crystal	symmetry	system	method	remark	result	experiment
La4RhGa12	No. 229	-	DFT-r2SCAN	-	colour CIELAB (L*) 85; colour CIELAB (a*) -2; colour CIELAB (b*) 2; colour CIELAB (C*) 3	-
WMoTeSe3	Pm	-	rev-vdW-DF2	-	hole mass (harmonic mean over directions) 1.039 m_e; energy of mixing from WMoSe4 and WMoTe4 in the P-6m2 structure 15.94 meV/atom	-
PbGd2I2	No. 164	-	r2SCAN+rVV10	-	energy above hull 0.0 meV/atom; cohesive energy 4.13 eV/atom; density 7.08 g/cm³; formation energy with spin-orbit coupling -1.228 eV/atom	-
Fe2LaO	No. 74	-	DFT-PBEsol	-	net moment 0.14 μB per atom	-
Ag2PbSiO4	No. 82	at 4 GPa	GW (G0W0 from PBEsol)	-	calculated band gap 2.10 eV	-
Pd2PtSn	No. 123	-4.5% biaxial strain in the (001) plane	rVV10	-	volume 16.3 Å³ per atom	-
GeSbCl	No. 10	-	r2SCAN+rVV10	-	band centre from the valence band top (filled shells, Sb 5p) -2.12 eV; electrons per atom (filled shells, Cl 3p) 5.4; band centre from the valence band top (filled shells, Cl 3p) -3.32 eV	-
CaCrO4	Cmcm	-	DFT-r2SCAN	-	mean Bader charge (Ca) 1.67 e; mean Bader charge (Cr) 2.21 e; mean Bader charge (O) -0.97 e	-
K2CdZrO4	No. 82	on the lattice of K2CdTiO4	DD-r2SCANH	-	calculated smallest direct gap 6.489 eV	-
LaB6(111) (Pm-3m)/Ba3As2O8(0001) (R-3m) interface	-	-	r2SCAN+rVV10 with HSE06 band edges	this method failed a lab check: a barrier's change between two metals on one substrate	electron barrier 2.46 eV; hole barrier 3.81 eV	-
Ba(H2PO2)2	No. 68	-	r2SCAN+rVV10	-	field gradient Vzz (Ba) 7.36 ×10²¹ V/m²; field gradient's asymmetry (Ba) 0.11; quadrupole coupling size (Ba) 42.0 MHz; highest NQR line (Ba) 21.0 MHz; field gradient Vzz (H) 1.67 ×10²¹ V/m²; field gradient's asymmetry (H) 0.02	-
ZrMoN2	No. 62	-	DFT-r2SCAN	-	quadrupole coupling size (Mo) 0.988 MHz; highest NQR line (Mo) 0.261 MHz	-
film of amorphous Sr0.6Ti0.4O1.4 on GaN	-	-	r2SCAN with hybrid band edges	a learned potential made the glass; this method failed a lab check: barrier for electrons	electron barrier 1.812 eV	-
C3H7NO7Zn	P212121	-	r2SCAN+rVV10	-	mean Bader basin volume (N) 12.0 Å³; mean Bader basin volume (H) 3.8 Å³; mean Bader basin volume (Zn) 8.8 Å³; mean Bader basin volume (C) 6.3 Å³; mean Bader basin volume (O) 15.7 Å³	-
NbMo2SiC4	P3m1	-	SevenNet-l3i5 (machine-learned potential)	doubtful: it relaxed to a cell whose proportions differ from the given one's by over 8%	energy of formation 0.18 eV per atom	-
Rb3NaCe2S6	C2/m	-	r2SCAN+rVV10 shifted to the HSE06 gap	-	refractive index at long wavelengths 2.23; electronic permittivity 4.99; refractive index at 589 nm 2.49; birefringence at long wavelengths 0.162; birefringence at 589 nm 0.298; onset of direct absorption at 1 per μm 2.60 eV	-
half-Heusler ScAuSn	-	-	DFT-HSE06	-	calculated band gap 0.31 eV	-
RbAuSeS2	C2/c	-	r2SCAN+rVV10	-	distance to the next valence band 0.14 eV	-
Co2MnGe(101) surface	No. 123	-	DFT-r2SCAN	-	surface energy 2.08 J/m²	-
Ca5MgBr12	No. 12	-	r2SCAN+rVV10	-	energy of formation -2.19 eV per atom	-
GeSi4C	No. 8	-	PET-OMAD-S (machine-learned potential)	-	volume 16.6 Å³ per atom	-
C13H10ClNO3S	No. 2	-	r2SCAN+rVV10	-	energy of formation -0.20 eV per atom	-
La4C2F5	No. 71	-	DFT-r2SCAN	-	shear modulus 28.4 GPa; Young's modulus 74.1 GPa; Poisson ratio 0.30; density 5.47 g/cm³; hydrostatic bulk modulus 61.3 GPa; universal anisotropy index 0.53	-
Y4Se3	No. 166	-	r2SCAN+rVV10	-	states at the Fermi level per eV per atom of its element (Y 4d) 0.61; states at the Fermi level per eV per atom of its element (Se 4p) 0.063	-
Ba3P6O6N8	P-3	Si on N's site, site 6g at 0.02 0.33 0.4	r2SCAN with HSE06 band edges	-	zero phonon line (hole capture at charge -1) 3.12 eV; relaxation energy (hole capture at charge -1) 0.78 eV; mean phonon energy (hole capture at charge -1) 82 meV; lower bound on the Huang Rhys factor (hole capture at charge -1) 9.5; emission peak if radiative (hole capture at charge -1) 2.34 eV	-
PdCuAl2	No. 225	-	DFT-r2SCAN	-	lattice constant a 6.014 Å; density 6.839 g/cm³; mean distance to the nearest neighbour 2.604 Å	-
BaFeSi4O10	P21212	at 300 K	r2SCAN+U	-	cubic forces at classical thermal displacements percent of harmonic 13	-
CsH2N	No. 8	+2% biaxial strain in the (100) plane	DFT (LDA)	-	lowest optical phonon at the zone centre (negative if imaginary) 41.57 cm⁻¹	-
Rb2Ga2As2O7	P-3m1	-	DFT-r2SCAN	-	hole mass (in the ab plane) 9.2 m_e; hole mass (along c) 5.3 m_e	-
NbFeIrAl	No. 216	-	DFT-r2SCAN	-	states at Fermi level with spin-orbit coupling 0.31 per eV per atom; cohesive energy with spin-orbit coupling 5.80 eV/atom	-
AgInSnSe4	No. 82	at 300 K	r2SCAN+rVV10	-	lattice thermal conductivity (a) 2.0 W/(m K); lattice thermal conductivity (b) 2.0 W/(m K); lattice thermal conductivity (c) 2.0 W/(m K)	AgInSnSe4 (alloy, I-42d): thermal conductivity 0.47 W/(m K) (295 K)
CdGe(PO4)2	No. 12	-	DFT-r2SCAN	-	field gradient Vzz (P) -3.10 ×10²¹ V/m²; field gradient's asymmetry (P) 0.06	-